Simulation summary

crystal, space group, case, experiment, theory, remark, result
2H-silver iron oxide (AgFeO2), P63/mmc, -, -, r2SCAN+U, -, vibrational entropy (50 K) 8.8 J/(mol K); vibrational entropy (100 K) 27.2 J/(mol K); vibrational entropy (200 K) 63.2 J/(mol K); vibrational entropy (298 K) 92.8 J/(mol K); vibrational entropy (600 K) 154.8 J/(mol K); vibrational entropy (1000 K) 204.0 J/(mol K)
TiRhCoCd, I-4m2, cell parameters taken from TiRhCoIn, -, PBEsol+DMFT, -, electronic heat capacity coefficient γ 2.784 mJ/(mol K²)
V8CrW3, C2/m, -, -, PBEsol+DMFT, -, electronic heat capacity coefficient γ 38.54 mJ/(mol K²)
Ba2Au7In, P-4m2, -, -, r²SCAN, -, energy above hull 36 meV/atom; cohesive energy 3.59 eV/atom; states at Fermi level 0.39 per eV per atom; unenhanced Sommerfeld coefficient 9.2 mJ/(mol K²); density 11.85 g/cm³; formation energy with spin-orbit coupling -0.545 eV/atom
LiTiO2, I41/amd, -, -, "r2SCAN, harmonic, at constant volume", -, harmonic heat capacity at 298 K by r2SCAN 74.4 J/(mol K)
"melt-quenched amorphous C:H (75 at.% C and 25 at.% H, 1.807 g/cc)", -, -, -, r2SCAN+rVV10, a learned potential made the glass, vibrational entropy at 300 K 0.700 k_B per atom; zero-point energy 199 meV/atom
K2Cu3US5, Cmcm, -, -, r²SCAN, -, isochoric heat capacity (50 K) 87 J/(mol K); isochoric heat capacity (100 K) 174 J/(mol K); isochoric heat capacity (200 K) 240 J/(mol K); isochoric heat capacity (298 K) 257 J/(mol K); isochoric heat capacity (600 K) 270 J/(mol K); isochoric heat capacity (1000 K) 273 J/(mol K)
Mg4TaPt5, P4/mmm, -, -, r²SCAN, -, energy above hull 11 meV/atom; cohesive energy 5.18 eV/atom; states at Fermi level 0.34 per eV per atom; unenhanced Sommerfeld coefficient 7.9 mJ/(mol K²); density 13.33 g/cm³; formation energy with spin-orbit coupling -0.825 eV/atom
BaRh3Zn2, P6/mmm, "(0001) in-plane biaxial strain of -3.6%, no out-of-plane cell relaxation", -, PBEsol+DMFT, -, electronic heat capacity coefficient γ 11.928 mJ/(mol K²)
Ti2GeC MAX phase, -, -, "Sommerfeld coefficient = 4.8 mJ/(mol K²) (at low temperatures, from the heat capacity)", PBEsol with the coupling to phonons, -, Sommerfeld coefficient γ 5.69 mJ/(mol K²)
Hf2PtSi2, P4/mbm, -, -, r²SCAN, -, energy above hull 48 meV/atom; cohesive energy 6.54 eV/atom; states at Fermi level 0.42 per eV per atom; unenhanced Sommerfeld coefficient 4.90 mJ/(mol K²); density 12.37 g/cm³; formation energy with spin-orbit coupling -0.987 eV/atom
UPdSi, Pnma, -, -, r²SCAN, -, energy above hull 0.0 meV/atom; cohesive energy 5.39 eV/atom; states at Fermi level 0.75 per eV per atom; unenhanced Sommerfeld coefficient 5.31 mJ/(mol K²); density 10.74 g/cm³; formation energy with spin-orbit coupling -0.648 eV/atom
Ba2La2O5, Pnma, -, -, r²SCAN, -, vibrational entropy (50 K) 37.8 J/(mol K); vibrational entropy (100 K) 101.7 J/(mol K); vibrational entropy (200 K) 208.8 J/(mol K); vibrational entropy (298 K) 285.3 J/(mol K); vibrational entropy (600 K) 432.9 J/(mol K); vibrational entropy (1000 K) 545.4 J/(mol K)
Y10RhAl3, P63/mmc, -, -, r²SCAN, -, isochoric heat capacity (50 K) 139 J/(mol K); isochoric heat capacity (100 K) 259 J/(mol K); isochoric heat capacity (200 K) 322 J/(mol K); isochoric heat capacity (298 K) 336 J/(mol K); isochoric heat capacity (600 K) 346 J/(mol K); isochoric heat capacity (1000 K) 349 J/(mol K)
CsCl-type LaTl, -, -, -, r²SCAN, -, isochoric heat capacity (50 K) 36.2 J/(mol K); isochoric heat capacity (100 K) 45.6 J/(mol K); isochoric heat capacity (200 K) 48.8 J/(mol K); isochoric heat capacity (298 K) 49.4 J/(mol K); isochoric heat capacity (600 K) 49.8 J/(mol K); isochoric heat capacity (1000 K) 49.8 J/(mol K)
BiMnSe3, P21/m, -, -, r2SCAN+rVV10, -, vibrational entropy (50 K) 40.0 J/(mol K); vibrational entropy (100 K) 94.0 J/(mol K); vibrational entropy (200 K) 169.0 J/(mol K); vibrational entropy (298 K) 216.0 J/(mol K); vibrational entropy (600 K) 302.0 J/(mol K); vibrational entropy (1000 K) 365.5 J/(mol K)